DFT results

At the r2SCAN+rVV10 level, PrRh2Hg2Tl5 (Amm2, No. 38) shows a volume of 22.8 Å³ per atom. According to r2SCAN+rVV10, TlAcTe2 (Fm-3m, No. 225) has a volume of 33.1 Å³ per atom. At the DFT-PBEsol level, low quartz (SiO2) (at 4 gigapascals) shows a volume of 11.7 Å³ per atom. As measured, SiO2 (P3221) at ambient pressure has a volume of 12.58 Å³/atom (298 K, diffraction). According to DFT-r2SCAN, LaPd2Ga2 (I4/mmm, No. 139) has a volume of 19.7 Å³ per atom. At the DFT-r2SCAN level, Ra3BaN4H4 (I4mm, No. 107) shows a volume of 18.8 Å³ per atom. At the DFT-PBEsol level, cubic Ca3PCl3 shows a volume of 25.4 Å³ per atom. When it is measured, the volume is 26.22 Å³/atom (diffraction). At the DFT-r2SCAN level, HfZrSn (I4/mmm, No. 139) shows a volume of 22.6 Å³ per atom. According to DFT-r2SCAN, NiFe(CN)4 (Cmmm, No. 65) has a volume of 16.6 Å³ per atom. At the DFT-PBE level, rock-salt AgBr (Fm-3m, No. 225) (at 6 gigapascals) shows a volume of 22.3 Å³ per atom. In experiments on AgBr (Fm-3m) at ambient pressure, the volume is 24.04 Å³/atom (diffraction). According to DFT-PBEsol, Li2Ba6Cd2S9 (P3m1, No. 156) has a volume of 27.6 Å³ per atom. According to PET-OMat-S (machine-learned potential), LiScS2 (R-3m, No. 166) (at 8 gigapascals) has a volume of 16.0 Å³ per atom. At the GFN1-xTB (tight binding) level, 3C-SiC (F-43m, No. 216) ((001)-plane biaxial strain: +0.5%) shows a volume of 11.3 Å³ per atom. In experiments on unstrained SiC (F-43m), the volume is 10.35 Å³/atom (diffraction). At the DFT-r2SCAN level, C49 TiSi2 (Cmcm) shows a volume of 14.2 Å³ per atom. In the lab, TiSi2 (Fddd) shows a volume of 14.14 Å³/atom (diffraction). At the DFT (LDA) level, nitratine (NaNO3) (at 2.5 gigapascals) shows a volume of 10.7 Å³ per atom. In experiments on NaNO3 (R-3c) at ambient pressure, the volume is 12.48 Å³/atom (293 K, diffraction). At the DFT-r2SCAN level, LiIrSn (Cmcm, No. 63) shows a volume of 18.0 Å³ per atom. According to r2SCAN+rVV10, LiSc4Se5 (R-3m, No. 166) has a volume of 20.2 Å³ per atom. According to r2SCAN+rVV10, β-CsBiS2 has a volume of 34.5 Å³ per atom. At the DFT-r2SCAN level, Mg2RhPt (Fm-3m) shows a volume of 15.0 Å³ per atom. At the AM05 level, Ni3Si (Pm-3m) (at 6 GPa) shows a volume of 10.1 Å³ per atom. At the DFT-r2SCAN level, BaFeO2F (P4/mmm) shows a volume of 13.2 Å³ per atom. According to PET-MAD-S 1.6 (machine-learned potential), TaWAl4 (P4/mmm, No. 123) has a volume of 15.5 Å³ per atom. According to DFT-PBE, BaRhPt (P4_122, No. 91) has a volume of 21.0 Å³ per atom. At the vdW-DF-cx level, MgCl2 (Pnma, No. 62) shows a volume of 22.0 Å³ per atom. In the lab, MgCl2 (P-3m1) shows a volume of 22.68 Å³/atom (diffraction). At the HSE06+D3 level, InTeCl (Pmn21) shows a volume of 32.7 Å³ per atom.